| formula | space group | case | measured | method | remark | result |
|---|---|---|---|---|---|---|
| La₂O₃ | No. 62 | - | La2O3 (P-3m1): electronic permittivity = 4 (refractive index squared); La2O3 (phase not stated): refractive index = 1.88 (at 525 nm, approximate, for 500-550 nm) | DFT (PBEsol) | - | lowest zone-center optical phonon frequency (negative if imaginary) 40.55 cm^-1; average high-frequency dielectric constant 5.186; orientationally averaged refractive index in the long-wavelength limit 2.277 |
| Li2Se2SbPS2 | Pm | on the lattice of Li2Se2AsPS2 | - | MGGAC | - | D(E) averaged from about 0.4 eV below to about 0.4 eV above E_F 0.044 states/eV per atom |
| C₁₀H₁₂Br₂O₂ | No. 2 | - | - | r2SCAN+rVV10 | - | E_hull 207 meV per atom; cohesive energy of the solid 4.56 eV per atom; density 2.04 g/cc |
| Ti₂GaSb₃ | No. 115 | - | - | DFT (r2SCAN) | - | interband ε_2 at 0.5 eV 30; interband ε_2 at 0.75 eV 28; interband ε_2 at 1 eV 18; interband ε_2 at 1.25 eV 15; interband ε_2 at 1.5 eV 14; interband ε_2 at 2 eV 24 |
| Sn₂Si₃ | No. 12 | - | - | HSE12s | - | theoretical bandgap 0.69 eV |
| RbNaMgZnAs₂ | No. 25 | - | - | PBE0-1/3 | doubtful: it includes the strain energy of another functional's geometry | enthalpy of mixing ΔH_mix from the P4mm end members RbNaMg₂As₂ and RbNaZn₂As₂ -7.414 meV per atom |
| C3H4N4O2 | P21/c | - | - | r2SCAN+rVV10 | - | number of 2p electrons per nitrogen atom in filled states 3.3; mean energy of the filled nitrogen 2p states measured from the valence band edge -4.29 eV |
| Co₂InS₂ | No. 139 | - | - | SevenNet-0 (machine-learned potential) | - | enthalpy of formation -0.32 eV per atom |
| Sr₂LaRuO₆ | No. 14 | - | - | r2SCAN + spin-orbit coupling | - | magnetocrystalline anisotropy constant 0.11 MJ/m³; magneto-crystalline anisotropy energy E_MCA 0.10 meV per magnetic atom |
| Pb₂AsI | No. 166 | - | - | r2SCAN+rVV10 | - | mean Bader charge on lead atoms 0.77 e; mean Bader charge on arsenic atoms -0.97 e; mean Bader charge on iodine atoms -0.56 e |
| TlYSe₂ | No. 194 | - | - | r2SCAN+rVV10 shifted to the HSE06 gap | - | theoretical offset of the absorption onset above the band gap 1.40 eV; photon energy hν at the 10 per micron onset of direct absorption 3.56 eV; α at 589 nm (direct transitions only) 0.00 per μm; ideal PCE at 0.5 μm absorber thickness (direct transitions only) 1.8 % |
| Na3Tm2InSe6 | C2/m | Sn on In's site | - | r2SCAN+rVV10 with HSE06 band edges | - | ZPL energy for hole capture by the 0 charge state 1.13 eV; lattice relaxation energy for hole capture by the 0 charge state 0.39 eV; mean phonon energy E_ph for capture of a hole by the 0 charge state 20 meV; lower bound on the Huang–Rhys factor S for hole capture in charge state 0 19.9; classical hole capture barrier (q = 0) 0.36 eV; PL peak position for radiative hole capture by the 0 charge state 0.75 eV |
| InGa3Te2Se2 | R3m | -1% biaxial strain in the (0001) plane | - | HSE06+D3(BJ) | - | lowest zone-center optical phonon frequency (negative if imaginary) 23.48 cm^-1 |
| HfZrCo₂ | No. 123 | - | - | DFT (r2SCAN) | - | orbital-resolved DOS at E_F for Hf 5d (eV⁻¹ per Hf atom) 0.51; orbital-resolved DOS at E_F for Zr 4d (eV⁻¹ per Zr atom) 0.66; orbital-resolved DOS at E_F for Co 3d (eV⁻¹ per Co atom) 0.17 |
| MgNbCo2 | Fm-3m | - | - | PET-OMat-S (machine-learned potential) | - | v_L (polycrystal) 5.920 km/s; transverse wave speed c_T in a polycrystalline solid 3.190 km/s; Debye temperature derived from elastic moduli 441.8 K |
| Ca₂ScTaO₆ | No. 225 | - | - | hybrid DFT (HSE06) | - | atomic volume 12.9 Å³ per atom |
| V₅Zn | No. 65 | - | - | hybrid DFT (HSE06) | - | atomic volume 13.3 Å³ per atom |
| ZrRuMnAl | F-43m | +0.8% uniaxial strain along [001] | - | PBEsol+DMFT | - | max. long-lived d moment (PM state) 2.250 Bohr magnetons; largest instantaneous d-shell moment m_inst 2.747 Bohr magnetons |
| Er₂O₂(CN₂) | No. 164 | T = 300 K | - | DFT (r2SCAN) | - | median MFP of heat-carrying phonons 28 nm; median group velocity of heat-carrying phonons 2.6 km/s; median lifetime of the phonons responsible for heat conduction 10 ps |
| C₁₀H₈CdN₆S₂ | No. 64 | - | - | r2SCAN+rVV10 with HSE06 band edges | only lower bounds | n-type Fermi-level limit below the conduction band edge 0.44 eV |
| In₃SbSe₂ | No. 71 | at p = 0.5 GPa | - | DFT (r2SCAN) | - | lowest zone-center optical phonon frequency (negative if imaginary) 37.41 cm^-1 |
| ZnAlAsS | R3m | - | - | hybrid DFT (HSE06) | - | ε_∞ 6.55; index of refraction (n) 2.56; optical birefringence 0.026; electronic zero-frequency reflectivity R(0) 0.192; electronic polarizability α_e 13.2 Å³ per formula unit |
| Ba2IrCu | Amm2 | - | - | DFT (r2SCAN) | - | reflectance (λ = 450 nm) 49 %; reflectance (λ = 550 nm) 44 %; reflectance (λ = 633 nm) 40 %; reflectance (λ = 650 nm) 40 % |
| quartz-type GeO₂ | - | point defect Ga_{Ge} | - | r2SCAN with HSE06 band edges | - | zero-phonon transition energy for electron capture by the q = 0 defect 3.23 eV; Franck–Condon shift for electron capture at charge 0 1.24 eV; average phonon energy ⟨ħω⟩ for electron trapping at a defect of charge 0 59 meV; lower bound to the Huang-Rhys S factor for electron capture at a centre in charge state 0 21.0; classical nonradiative multiphonon (NMP) barrier for electron capture in charge state 0 0.80 eV; free-to-bound emission peak (radiative electron capture, initial q = 0) 1.99 eV |
| LaPtZn₂Si | No. 44 | - | - | DFT (r2SCAN) | - | main component V_zz of the EFG tensor at La -1.69 ×10²¹ V/m²; magnitude of the La quadrupole coupling constant 8.41 MHz; maximum lanthanum nuclear quadrupole resonance (NQR) frequency 1.80 MHz; main component V_zz of the EFG tensor at Si 1.76 ×10²¹ V/m²; quadrupole asymmetry parameter for silicon 0.85 |
| NaBa₂La(CN₂)₄ | No. 89 | - | - | an estimate of Ce³⁺'s light (PBEsol ΔSCF and a learned potential's force constants) | - | estimated Ce³⁺ Stokes shift 0.45 eV; estimated FWHM of each of the two Ce³⁺ emission bands at 300 K 284 meV |
| V₂Rh₃Ir₃ | No. 6 | - | - | DFT (r2SCAN) | - | interband ε_2 at 3 eV 32; interband ε_2 at 5 eV 8.8 |
| AgTaO₃ | No. 167 | - | AgTaO3 (R3c): volume = 12.10 Å³/atom (diffraction) | DFT (r2SCAN) | - | atomic volume 12.1 Å³ per atom |
| MgHg2Cd2Te5 | I-4m2 | (1110) surface, ending in MgHg2Cd2Te5 over MgHg2Cd2Te5 | - | r2SCAN+rVV10 | - | displacement of surface tellurium atoms away from the middle of the slab 0.23 Å; displacement of surface cadmium atoms away from the middle of the slab -0.60 Å; displacement of surface mercury atoms away from the middle of the slab -0.62 Å; displacement of surface magnesium atoms away from the middle of the slab -0.56 Å |
| Cs₂YAcS₄ | No. 10 | - | - | r2SCAN+rVV10 | - | electron effective mass 0.54 m0 |
| LuPd(110)/hexagonal Si₃N₄(101̄0) interface | - | - | - | r2SCAN+rVV10 | this method failed a lab check: work of separation | W_sep 2.93 J/m2 |
| BaMn(PO4)2 | C2/m | - | - | r2SCAN+U | - | shear modulus G 51.6 GPa; modulus of elasticity in tension 127 GPa; transverse contraction ratio 0.23; density 4.05 g/cc; bulk modulus −V(∂P/∂V) 67.2 GPa; universal anisotropy 0.72 |